First-principles data

Task: estimate the DFT-r2SCAN result for Cu2La3Si3 (Cmcm).
Answer: modulus of rigidity (G) 37.9 GPa, tensile modulus 97.2 GPa, Poisson ratio (ν) 0.28, calculated density 5.78 g/cc, incompressibility K 74.2 GPa and AU 0.12

Q: What does r²SCAN+rVV10 give for Nd3Se2I5 (Pnma)?
A: The modulus of rigidity (G) is 14 GPa and the tensile modulus is 39 GPa.

Task: estimate the DFT-r2SCAN result for AuMoTi2 (P4/mmm).
Answer: modulus of rigidity (G) 46.2 GPa, tensile modulus 127 GPa, Poisson ratio (ν) 0.38, calculated density 9.94 g/cc, incompressibility K 169 GPa and AU 0.50

Q: What does DFT-r2SCAN give for CaRh2CuB (P4/mmm)?
A: The modulus of rigidity (G) is 60.9 GPa, the tensile modulus is 161 GPa, the Poisson ratio (ν) is 0.32, the calculated density is 7.52 g/cc, the incompressibility K is 148 GPa and the AU is 1.7.

Task: estimate the r²SCAN+U result for SrMoAsO6 (P312).
Answer: modulus of rigidity (G) 45.9 GPa, tensile modulus 121 GPa, Poisson ratio (ν) 0.32, calculated density 4.88 g/cc, incompressibility K 95.0 GPa and AU 1.8

Task: estimate the DFT-r2SCAN result for AlIn2Hf5 (I4/mmm).
Answer: modulus of rigidity (G) 51.4 GPa, tensile modulus 133 GPa, Poisson ratio (ν) 0.29, calculated density 11.4 g/cc, incompressibility K 108 GPa and AU 2.3

Task: estimate the DFT-r2SCAN result for strontium difluoride (P-62m).
Answer: modulus of rigidity (G) 39 GPa and tensile modulus 102 GPa
In experiments on SrF2 (Fm-3m), the shear modulus is 35 GPa (298 K, ultrasonic pulse superposition). In experiments on SrF2 (cubic, Fm-3m), the Young's modulus is 90 GPa (polycrystal, 293 K, isotropic average from single-crystal data).

Q: What does DFT-r2SCAN give for Mg3Ca2Si4 (C2/m)?
A: The modulus of rigidity (G) is 34.5 GPa, the tensile modulus is 86.4 GPa, the Poisson ratio (ν) is 0.25, the calculated density is 2.29 g/cc, the incompressibility K is 57.8 GPa and the AU is 0.24.

Task: estimate the DFT-r2SCAN result for Ti2Pd3Sn (P-3m1).
Answer: modulus of rigidity (G) 23.4 GPa, tensile modulus 66.8 GPa, Poisson ratio (ν) 0.43, calculated density 9.00 g/cc, incompressibility K 151 GPa and AU 14

Task: estimate the r²SCAN+rVV10 result for IrFeSr2 (R3m).
Answer: modulus of rigidity (G) 12.5 GPa, tensile modulus 33.0 GPa, Poisson ratio (ν) 0.32, calculated density 5.63 g/cc, incompressibility K 25.9 GPa and AU 5.1

Q: What does DFT-r2SCAN give for Cs2PoF6 (P-3m1)?
A: The modulus of rigidity (G) is 11.4 GPa, the tensile modulus is 29.5 GPa, the Poisson ratio (ν) is 0.29, the calculated density is 5.26 g/cc, the incompressibility K is 23.2 GPa and the AU is 0.28.

Task: estimate the DFT-r2SCAN result for ordered YAgSe0.5S1.5 (Cm).
Answer: modulus of rigidity (G) 31.3 GPa, tensile modulus 81.5 GPa, Poisson ratio (ν) 0.30, calculated density 5.23 g/cc, incompressibility K 67.7 GPa and AU 0.23

Q: What does r²SCAN+U give for V25O32 (P1)?
A: The modulus of rigidity (G) is 88 GPa and the tensile modulus is 227 GPa.

Task: estimate the DFT-r2SCAN result for Ir3Si2 (P-3m1).
Answer: modulus of rigidity (G) 113 GPa, tensile modulus 298 GPa, Poisson ratio (ν) 0.31, calculated density 14.9 g/cc, incompressibility K 259 GPa and AU 0.92
Experiment gives Ir3Si2 (hexagonal, P63/mmc) a density of 15.22 g/cm³.

Q: What does DFT-r2SCAN give for dizirconium silicide (I4/mcm)?
A: The modulus of rigidity (G) is 95 GPa and the tensile modulus is 230 GPa.

Q: What does DFT-r2SCAN give for rock-salt zirconium mononitride?
A: The modulus of rigidity (G) is 157 GPa and the tensile modulus is 392 GPa.
In the lab, it shows a shear modulus of 160 GPa and a Young's modulus of 510 GPa (fcc).